r²SCAN run on rock-salt hafnium nitride finished: electron-phonon coupling parameter = 0.968, electron mean free path at 300 K = 4.324 nm
r²SCAN run on YAs [Fm-3m], on the lattice of ScAs finished: electron-phonon coupling parameter = 0.091, electron mean free path at 300 K = 40.93 nm
r²SCAN run on antiperovskite Sc3InN [Pm-3m] finished: electron-phonon coupling parameter = 0.170, electron mean free path at 300 K = 9.813 nm
r²SCAN run on ZrC [Fm-3m], on the lattice of TaC finished: electron-phonon coupling parameter = 0.133, electron mean free path at 300 K = 41.58 nm
r²SCAN run on rock-salt TiC [Fm-3m] finished: electron-phonon coupling parameter = 0.208, electron mean free path at 300 K = 23.17 nm
r²SCAN run on rock-salt SnAs [Fm-3m] finished: electron-phonon coupling parameter = 0.548, electron mean free path at 300 K = 10.32 nm [experiment: electron–phonon coupling constant = 0.62 (by McMillan's formula, from transport and heat capacity measurements)]
GGA-PBEsol run on C54-titanium disilicide, uniaxial strain ∥ [010]: +1.5% finished: electron-phonon coupling parameter = 0.285, electron mean free path at 300 K = 11.71 nm